Computed values

LuBiTe3 [R3m, no. 160] by r²SCAN+rVV10 → net spin moment 0.00 μB per atom
CsBeI3 [R3m] by DD-RSH-CAM with spin-orbit coupling → computed smallest vertical gap relative to the band gap E_g, both from DD-RSH-CAM 0.34 eV
TiMoP [P-62m, no. 189] by PBEsol, fully quasi-harmonic → full-QHA α_V/3 at 300 K (PBEsol) 7.3 ppm/°C
KSn2S4 [R-3m] by r²SCAN+rVV10 → net spin moment 0.00 μB per atom
Sm3CBi [Cmcm] by r²SCAN → volumetric mass density 8.59 g/cc, formation energy with respect to competing phases 26 meV/atom, DOS at the Fermi level 0.69 per eV per atom
B2 CoAl [Pm-3m], at 9 GPa by PBEsol → near-Fermi-level density of states (DOS, window half-width ≈ 0.2 eV) 0.365 states/eV per atom, average Fermi velocity 3.087 10⁵ m/s, G_Hill 136.2 GPa, E_VRH 341.8 GPa, C11 356.9 GPa, C12 169.8 GPa [experiment: CoAl (B2, Pm-3m) at ambient pressure: Young's modulus 294 GPa]
K2AgAs [Cmcm, no. 63] by r²SCAN+rVV10 → lowest zone-centre optical mode frequency 67 cm-1, wavenumber of the highest vibrational mode at the Brillouin zone center with TO–LO splitting 241 cm-1
ordered Na0.25Li0.75TaO3 [Im-3, no. 204] by r²SCAN+rVV10 → formation enthalpy -2.96 eV per atom
InAlSbBi [R3m, no. 160], V_Sb^{0} defect, cell size N_atoms = 28 by PBE → average outward displacement of the defect's nearest neighbors -0.291 angstrom, maximum change in position of a host atom 0.595 angstrom
KMnAs [P4/nmm] by r²SCAN+rVV10 → volumetric mass density 3.86 g/cc, formation energy with respect to competing phases -152 meV/atom, cohesive energy 3.17 eV per atom
10 nm layer of Ga21In15N36:Cd by VASP (HSE06 on PBE+U geometries) → log₁₀ of the SRH-limited carrier lifetime -4.39 s
KNbSiO5 [Imm2, no. 44] by HSE06 → computed band gap 4.07 eV
CuPt [P4/mmm] by PBE (remark: doubtful: the cell and its end members may not have kept one structure) → ΔE_mix vs. Fm-3m Pt and Fm-3m Cu -122.6 meV/atom
ThOSe (thorium oxyselenide) [P4/nmm, no. 129], As_Se defect, 1 of 8 replaced by MACE-MPA-0 (machine-learned potential) → substitution energy E_sub 2.27 eV
TaNbS [P4/nmm] by phonons alone in r²SCAN, at 300 K → r2SCAN electron mean free path at 300 K 4.2 nm
AlBN2 [P3m1], -0.75% uniaxial strain along [1-100] by GW (G0W0 from PBE) → computed E_g (direct) 6.674 eV
NaCdF3 [Im-3, no. 204] by r²SCAN → cell volume per atom 14.6 Å³ per atom
hexagonal molybdenum phosphide, -0.8% uniaxial deformation along [0001] by PET-OMAD-S (machine-learned potential) → cell volume per atom 14.1 Å³ per atom [experiment: unstrained MoP (P-6m2): volume 14.35 Å³/atom (diffraction)]
VTiNbN3 [I4mm, no. 107] by r²SCAN → near-Fermi-level density of states (DOS, window half-width ≈ 0.2 eV) 0.590 states/eV per atom, isotropically averaged Drude plasma energy 6.518 eV, Drude plasma frequency for light polarized in the basal plane 7.922 eV, c-axis Drude plasma frequency 1.389 eV, direction-averaged ρλ 6.653 10⁻¹⁶ Ω m², (ρλ)_ab 4.554 10⁻¹⁶ Ω m²
Cs3AcI6 [R-3, no. 148] by PBE → computed minimum vertical gap between the valence and conduction bands 4.13 eV
LiVO2 [Cmc21, no. 36] by r²SCAN+U → maximum atomic magnetic moment μ_max 1.46 μ_B, magnetization 0.00 T, energetic preference for ferromagnetism over the lowest-lying alternative ordering -59 meV per magnetic atom
Tc (technetium) [Fm-3m, no. 225] by r²SCAN → C44 180.7 GPa, isotropically averaged Drude plasma energy 10.57 eV, direction-averaged ρλ 3.547 10⁻¹⁶ Ω m², ν_H 0.304, longitudinal sound speed in the polycrystalline material 6.692 km/s, polycrystalline shear wave velocity 3.554 km/s [experiment: Tc (hcp, P63/mmc): Poisson's ratio 0.31, longitudinal speed of sound 6220 m/s (polycrystal, 298 K), transverse speed of sound 3270 m/s (polycrystal, 298 K)]
MgZnO2 [Pmc21] by a calculation of effective masses (r²SCAN on HSE06's structure, without spin-orbit coupling) → average hole effective mass (r2SCAN) 2.86 m_e, m*_DOS,e 0.30 m_e, lightest principal electron mass 0.30 m_e, electron effective mass in the heaviest direction 0.32 m_e, vertical energy gap from the conduction band edge to the next band up 4.09 eV, hole DOS mass 5.94 m_e
CoO2H [R-3m] by r²SCAN+U → net spin moment 0.00 μB per atom
Sr2PbSe3 [P-3m1, no. 164] by r²SCAN+rVV10 → static relative permittivity 20.5
ordered Zn0.25Hg0.75Se [P-43m, no. 215] by PBEsol → polycrystalline shear wave velocity 1.492 km/s, Debye temperature Θ_D from the average sound velocity 166.3 K
CdI2-type magnesium iodide, nanosheet, 3-layer by PBE+D3(BJ) → cleavage energy 0.22 J/m^2
SrLaTiO4 [I4mm, no. 107] by r²SCAN → volumetric mass density 5.83 g/cc, formation energy with respect to competing phases 28 meV/atom, cohesive energy 6.48 eV per atom, DOS at the Fermi level 0.26 per eV per atom
LaYO3 (lanthanum yttrium oxide) [P3m1, no. 156] by PBE → electron band mass 1.02 m_e
Mg3ZnO4 [Pm-3m], -1% biaxial strain in the (001) plane by r²SCAN (remark: doubtful) → hole conductivity effective mass (directional harmonic mean) 0.905 m_e
Rb2ScCl5 [P4/mmm] by r²SCAN+rVV10 → volumetric mass density 2.59 g/cc, formation energy with respect to competing phases 40 meV/atom, cohesive energy 3.99 eV per atom
TiNbCu2 [Pmmm, no. 47] by revPBE → near-Fermi-level density of states (DOS, window half-width ≈ 0.2 eV) 0.993 states/eV per atom, average Fermi velocity 3.694 10⁵ m/s